| Formula | Space group | System | Theory | Remark | Result | measured |
|---|---|---|---|---|---|---|
| Mg4TiN4 | P-1 | - | r²SCAN | - | formation energy from the elements -1.17 eV per atom | - |
| orthorhombic LaMnSi₂ | Cmcm | - | r²SCAN | - | formation energy from the elements -0.66 eV per atom | - |
| orthorhombic AgHg₂AsO₄ | Pbam | - | r²SCAN | - | E above hull 0.0 meV atom⁻¹; energy of cohesion 3.08 eV per atom; ρ 8.09 g/cc; energy of formation including the spin-orbit interaction -0.829 eV per atom | - |
| 3R-Lu₂CCl₂ | - | - | r2SCAN+rVV10 | - | average Bader volume per Lu atom 13.1 Å^3; average Bader volume per C atom 18.4 Å^3; average Bader volume per Cl atom 27.7 Å^3 | - |
| triclinic Sr₂CoTeO₆ | P1̄ | - | r2SCAN+U | - | ρ 6.03 g/cc | - |
| tetragonal Mg₃Rh₅Si₂ | P4/mbm | - | r²SCAN | - | unscreened Drude ħω_p 3.19 eV; minimum Drude plasma frequency over polarization directions 2.51 eV; lowest plasmon energy 19.28 eV; localised surface plasmon Q factor (−ε1/ε2) for 633 nm light 0.22; opaque-surface solar absorptance α_sol 42 %; luminous transmittance of a 10 nm thick film 31 % | - |
| MgIn4GeSe8 | R3m | - | r2SCAN+rVV10 | - | bulk elastic modulus 59 GPa | - |
| orthorhombic lithium peroxide | Pnma | - | r²SCAN | without LO-TO splitting | maximum zone-center phonon frequency (no LO-TO splitting) 873 cm^-1 | Li2O2 (P63/mmc): highest zone-centre phonon 788 cm⁻¹ (powder, Raman) |
| tetragonal La₂PdZn₃Al₄ | P4̄m2 | - | r²SCAN | - | interband contribution to ε2 at 3 eV 12; interband contribution to ε2 at 5 eV 8.4 | - |
| tetragonal Mg₄Au₃Zn | P4/mmm | - | r²SCAN | - | formation energy from the elements -0.48 eV per atom | - |
| triclinic BaCaSn₂Cl₈ | P1̄ | - | r2SCAN+rVV10 | - | electric field gradient Vzz at Ba -8.58 ×10²¹ V/m²; ηQ(Ba) 1; size of the Ba NMR quadrupolar coupling CQ 48.9 MHz; highest nuclear quadrupole resonance frequency of barium 28.2 MHz; electric field gradient Vzz at Ca -1.20 ×10²¹ V/m²; ηQ(Ca) 0.38 | - |
| rhombohedral Cd₄Mg₃S₂Se₅ | R3m | (112̄0)-plane biaxial strain: +2.4% | r²SCAN | - | volume per atom 21.8 Å3/atom | - |
| double perovskite Ca₂ScSbO₆ | - | La_Ca defect | r2SCAN with HSE06 band edges | - | unpaired electron count at charge +1 0.00; unpaired electron count at charge 0 1; unpaired electron count at charge -1 0.00 | - |
| PbVO3Cl | Pnma | - | PBEsol | - | unit-cell edge length a 10.087 Å; b lattice parameter 5.247 Å; c 7.114 Å | a = 10.022, b = 5.288, c = 7.171 Å (single crystal, 153 K, single-crystal X-ray diffraction, on the paper's own axes) |
| monoclinic Zr₄Mo₂In₃C₃ | C2/c | - | r²SCAN | - | formation energy from the elements -0.60 eV per atom | - |
| Co2B | I4/mcm | - | PBEsol+DMFT | - | highest long-lived on-site d-electron moment in the paramagnetic (PM) phase 0.459 μ_B; largest instantaneous d-shell magnetic moment 1.493 μ_B | - |
| CaFeF4 | I4/mcm | - | r2SCAN+U shifted to the HSE06 gap | - | refractive index n (λ → ∞) 1.52; ε∞ 2.30; n at 589 nm 1.53; birefringence Δn at long wavelengths 0.005; birefringence at a wavelength of 589 nm 0.005; νd 74 | - |
| Se | C2221 | - | r2SCAN with spin–orbit coupling | - | Seebeck coefficient at zero doping and T = 900 K -126 μV/K | - |
| Zn3Ga4 | R-3 | - | r²SCAN | - | width of the energy range where the principal components of Re ε differ in sign 0.00 eV; interband ε2 averaged over 800–2500 nm 113 | - |
| monoclinic PtTa₂S₆ | C2/m | sheet, 2-layer-thick film | rev-vdW-DF2 | - | mean density of states in a window of roughly ±0.2 eV centred on EF 0.136 states/eV per atom | - |
| SrZrO3/KTaO3 on SrZrO3(001) | - | - | a dielectric-dependent hybrid with spin–orbit coupling | this method failed a lab check: barrier for electrons | conduction band lineup (KTaO₃ measured from SrZrO₃) -1.84 eV | - |
| cubic MgZrCo₄ | F4̄3m | In_Mg defect, 1 of 4 replaced | r²SCAN | - | mean density of states in a window of roughly ±0.4 eV centred on EF 0.891 states/eV per atom; spin polarization near the Fermi level -48.65 %; largest single-site spin moment (m_max) 1.698 μ_B | - |
| cubic Cu₃Sn | Pm3̄m | - | r²SCAN | - | real dielectric function ε1(633 nm) -19; imaginary part of the dielectric function at 633 nm 9.9 | - |
| orthorhombic MgSn₂O₅ | Cmcm | - | the RPA on formation and cohesion (on r2SCAN's orbitals) | from white Sn | ACFDT-RPA formation energy -2.18 eV per atom | - |